First-principles data

Crystal, Space group, Case, measured, Functional, Remark, Result
InAlP₂, "I-42d, no. 122", -, "InAlP2 (alloy, F-43m): refractive index 2.9251 (film, at 1735.21 nm, spectroscopic ellipsometry at 1.735 µm)", HSE06, -, high-frequency dielectric constant 8.11; optical index n 2.85; refractive index anisotropy (Δn) 0.032; normal-incidence reflectivity from ε∞ 0.231; αel 15.4 Å³ per formula unit
anti-bixbyite Mg₃N₂, -, hydrogen interstitial (Hᵢ), -, r2SCAN with HSE06 band edges, -, (-/+) thermodynamic transition level above the valence band edge 2.53 eV; (-/+) thermodynamic transition level below the conduction band edge 0.22 eV
Rb3Sr2RuO6, C2/m, -, -, HSE06, -, calculated minimum direct band gap 3.04 eV
ZrSnSe₃S, "Pmn2₁, no. 31", -, -, r2SCAN+rVV10, -, Vzz at the Zr nucleus 5.56 ×10²¹ V/m²; η of the EFG at Zr 0.09; modulus of the zirconium nuclear quadrupole coupling e²Qq/h 23.6 MHz; highest Zr NQR frequency 7.08 MHz; Vzz at the Sn nucleus 6.66 ×10²¹ V/m²; η of the EFG at Sn 0.02
tetragonal AlGaAs₂(100) [zincblende (110)]/cubic CuBr(110) heterojunction, -, -, -, HSE06, not checked against measurements, valence band offset (film relative to the substrate) 0.63 eV; conduction band offset (film relative to the substrate) 0.22 eV
FeCo₂B, "Pnma, no. 62", "neutral cobalt vacancy (V_Co), in the cobalt-rich limit", -, r2SCAN, -, energy of formation with atoms fixed at their unrelaxed positions 1.88 eV; net moment change -1.7 Bohr magnetons
Sc0.75Mn0.25B2, P6/mmm, random alloy, -, r2SCAN, -, average Sc–B bond length 2.49 Å; average Mn–B bond length 2.47 Å
D022-Mn₃Ga, -, "under uniaxial strain of +2% in the [001] direction, other dimensions fixed", "unstrained Mn3Ga (I4/mmm): ordered moment 3 μB (powder, for Mn, neutron diffraction)", LDA, -, D(E) averaged from about 0.2 eV below to about 0.2 eV above EF 0.743 states/eV per atom; ⟨vF⟩ 2.874 10⁵ m/s; near-EF spin polarization -64.51 %; maximum local spin moment 3.533 Bohr magnetons
Ru2GeAs, Pmc21, -, -, r2SCAN, -, real part ε1 of the complex permittivity for 633 nm light 14; imaginary part of the dielectric function at 633 nm 21
NbRuRhAl, P4mm, -, -, PBEsol, -, bulk modulus B0 228 GPa
Al₄Sb₃As, "R-3m, no. 166", under an applied pressure of 1.5 GPa, -, r2SCAN+SOC, -, calculated band gap Eg 0.00 eV
BaSnF₆, "Fm-3m, no. 225", -, -, r2SCAN, -, Frohlich constant for electrons 5.98; Fröhlich coupling constant α for holes 26.8; average longitudinal optical (LO) phonon energy 34 meV
orthorhombic perovskite BiInO₃, "Pna2₁, no. 33", "+2.25% biaxial strain parallel to (100), zero out-of-plane strain", -, HSE06, -, onset energy of strong light absorption (abs. coeff. 10/μm) 4.304 eV; reflectance R at λ = 589 nm 15.56 %; optical constant n at 589 nm 2.303; optical extinction coefficient at a wavelength of 589 nm 0.000; optical constant n at 193 nm 2.220; optical extinction coefficient at a wavelength of 193 nm 1.380
SiH₃Br, "Pmn2₁, no. 31", -, -, HSE06+BSE, -, binding energy of the lowest zero-momentum exciton 1.758 eV; lowest bright exciton energy 4.092 eV; BSE refractive index at 589 nm 1.767
ScCo₆Ge₄Si₂, "P6/mmm, no. 191", -, -, r2SCAN, -, resistivity–mean free path product along the worst axis 45.9 ×10⁻¹⁶ Ω m²
LaPtAu, C2/m, -, -, r2SCAN, -, reflectance trough wavelength 620 nm; R_min at the reflectivity dip 42 %